Computed values

According to AM05, C54-TiSi₂ has a ΔHf of -0.7 eV atom⁻¹. Measurements on TiSi2 (Fddd) find a formation enthalpy of -170 kJ/mol (by high-temperature calorimetry).
According to r2SCAN meta-GGA, Ba4Sr2Au in C2/m has a ΔHf of -0.3 eV atom⁻¹.
At the r2SCAN meta-GGA level, Y3Zr2Zn3 in Immm shows a ΔHf of -0.3 eV atom⁻¹.
According to r2SCAN meta-GGA, Nb₃Zn₃C in Fd3̄m has a ΔHf of -0.4 eV atom⁻¹.
At the r2SCAN+U level, cubic RbNiF₃ in Pm3̄m shows a ΔHf of -2.6 eV atom⁻¹.
According to HSE06 hybrid DFT, AgGaTe₂ in I4/mcm (remark: doubtful: it includes the strain energy of another functional's geometry) has a ΔHf of -0.2 eV atom⁻¹. Experiment gives AgGaTe2 (I-42d) a formation enthalpy of -140.2 kJ/mol, or -0.3633 eV/atom.
According to r2SCAN+rVV10, zavaritskite (BiOF) in P4/nmm has a ΔHf of -2.0 eV atom⁻¹.
According to r2SCAN+rVV10, MnFePo₂ in Pccm has a ΔHf of -0.1 eV atom⁻¹.
At the r2SCAN meta-GGA level, Cu₆Ag in Immm shows a ΔHf of 0.1 eV atom⁻¹.
According to r2SCAN meta-GGA, W2NiRu in P4/mmm has a ΔHf of 0.0 eV atom⁻¹.
At the r2SCAN meta-GGA level, Mn₃TiN₃ in Pm3̄m shows a ΔHf of -0.9 eV atom⁻¹.
At the PBEsol+D3 level, BaAg2SnS3Se in P1 (remark: doubtful: it includes the strain energy of another functional's geometry) shows a ΔHf of -0.8 eV atom⁻¹.